DFT results

r2SCAN meta-GGA run on tetragonal Ca5ZnGa4 (P4/mmm) finished: Ca 3d partial density of states at the Fermi level per eV per Ca atom = 0.36, Zn 3d partial density of states at the Fermi level per eV per Zn atom = 0.005, Ga 4s partial density of states at the Fermi level per eV per Ga atom = 0.038, Ga 4p partial density of states at the Fermi level per eV per Ga atom = 0.53
r²SCAN+rVV10 shifted to the HSE06 gap run on triclinic C10H16N4O7Zn (P-1) finished: 589 nm refractive index along an indicatrix axis inclined at 30° to a = 1.51, refractive index at 589 nm in a direction 50° from the b axis = 1.78, n (λ = 589 nm, E at 30° to c) = 1.81
r2SCAN meta-GGA run on hexagonal LaYPd4In2 (P-6m2) finished: Fermi-level density of states = 0.52 per eV per atom
PET-MAD-S 1.6 (machine-learned potential) run on TaNb4 (I4/m) finished: elastic tensor component C44 = 15.88 GPa, νH = 0.424, polycrystalline P-wave velocity = 3.655 km s⁻¹, transverse elastic wave velocity in the polycrystal = 1.326 km s⁻¹, elastic-constant Debye temperature TD = 170.4 K; vs experiment: Nb0.8Ta0.2 (alloy, Im-3m): Debye temperature 257 K (calorimetric, low-temperature specific heat)